Computed values

Q: What does r²SCAN+U give for BaGa3Cr9O19 in P63mc?
A: The mean atomic volume is 10.5 Å³/atom.

Q: What does DFT-r2SCAN give for Sr4FeO6 in R-3c?
A: The mean atomic volume is 14.5 Å³/atom.

Q: What does rVV10 give for UGeS in P4/nmm?
A: The mean atomic volume is 20.9 Å³/atom.
When UGeS (P4/nmm) is measured, the volume is 20.11 Å³/atom (diffraction).

Task: estimate the WC result for Ga2PAs in P3m1 ((0001) in-plane biaxial strain of -0.5%).
Answer: mean atomic volume 21.6 Å³/atom

Q: What does DFT-HSE06 give for MoGeAs in C2/m?
A: The mean atomic volume is 16.5 Å³/atom.

Task: estimate the r²SCAN+rVV10 result for LaMnC in P4/nmm.
Answer: mean atomic volume 17.4 Å³/atom

Task: estimate the DFT-HSE06 result for K4NiPdTe4 in C2/m.
Answer: mean atomic volume 32.3 Å³/atom

Q: What does DFT-r2SCAN give for Zr2VSi in Pbcm?
A: The mean atomic volume is 18.1 Å³/atom.

Q: What does DFT-r2SCAN give for CuCr4GeS8 in F-43m?
A: The mean atomic volume is 17.8 Å³/atom.

Q: What does DFT-r2SCAN give for NbCu2 in P6/mmm (NM calculation)?
A: The mean atomic volume is 13.5 Å³/atom.

Task: estimate the DFT (LDA) result for chalcopyrite AgGaS2 in I-42d (uniaxial strain ∥ [001]: +1.5%).
Answer: mean atomic volume 20.4 Å³/atom
In the lab, unstrained AgGaS2 (I-42d) shows a volume of 21.15 Å³/atom (diffraction).

Q: What does BEEF-vdW give for Au3Cu5 in Cmmm (under 3 GPa)?
A: The mean atomic volume is 14.4 Å³/atom.

Q: What does DFT-PBEsol give for La2Mo2C3 in C2/m ((100) in-plane biaxial strain of +3%)?
A: The mean atomic volume is 16.5 Å³/atom.

Task: estimate the DFT-r2SCAN result for MoAs2 in C2/m.
Answer: mean atomic volume 17.0 Å³/atom
In the lab, MoAs2 (C2) shows a volume of 16.77 Å³/atom (diffraction).

Task: estimate the DFT-PBEsol result for InGa2Al3As4Sb2 in Cm.
Answer: mean atomic volume 25.6 Å³/atom

Task: estimate the r²SCAN+rVV10 result for Rb2Ca2BiAs in P4mm.
Answer: mean atomic volume 38.1 Å³/atom

Task: estimate the DFT-r2SCAN result for TiCuNi3Al in Amm2.
Answer: mean atomic volume 12.0 Å³/atom

Task: estimate the DFT-r2SCAN result for Ag8InAl6MoF32 in P-1.
Answer: mean atomic volume 12.4 Å³/atom

Task: estimate the DFT-PBEsol result for Ge5S4Se in R-3m.
Answer: mean atomic volume 19.5 Å³/atom

Q: What does DFT-r2SCAN give for Ba5SrLu4O10Te2 in I4mm?
A: The mean atomic volume is 20.1 Å³/atom.

Task: estimate the r²SCAN+U result for KNiFeF6 in P312.
Answer: mean atomic volume 15.3 Å³/atom

Q: What does DFT-PBEsol give for LuCuSn in P63/mmc?
A: The mean atomic volume is 19.9 Å³/atom.

Q: What does DFT-PBEsol give for Ga2Al2N3As in P3m1 ((0001) in-plane biaxial strain of +1%)?
A: The mean atomic volume is 13.4 Å³/atom.

Q: What does r²SCAN+rVV10 give for C4H9N9O5 in P-1?
A: The mean atomic volume is 8.7 Å³/atom.
Experiment gives it a volume of 9.14 Å³/atom (150 K, diffraction).

Task: estimate the DFT-r2SCAN result for Bi2ScO4I in P4/mmm.
Answer: mean atomic volume 17.5 Å³/atom

Task: estimate the DFT (LDA) result for Sc4Sb2Se9 in Cm.
Answer: mean atomic volume 24.0 Å³/atom

Task: estimate the DFT-r2SCAN result for Zr6RhPd in R-3.
Answer: mean atomic volume 20.3 Å³/atom

Task: estimate the DFT-r2SCAN result for Ba2CePtO6 in Fm-3m.
Answer: mean atomic volume 15.0 Å³/atom
In the lab, Ba2CePtO6 (Fm-3m) shows a volume of 14.86 Å³/atom (diffraction).

Task: estimate the r²SCAN+D3(BJ) result for In5Ga3Te8 in P3m1.
Answer: mean atomic volume 33.9 Å³/atom

Q: What does DFT-r2SCAN give for Ga2Ti5N3 in R-3m?
A: The mean atomic volume is 12.2 Å³/atom.

Task: estimate the DFT-PBEsol result for HfTaW3Re in R3m.
Answer: mean atomic volume 17.2 Å³/atom

Q: What does HSEsol+SOC give for MnP-type IrSi in Pnma?
A: The mean atomic volume is 13.7 Å³/atom.
In the lab, IrSi (Pnma) shows a volume of 13.99 Å³/atom (diffraction).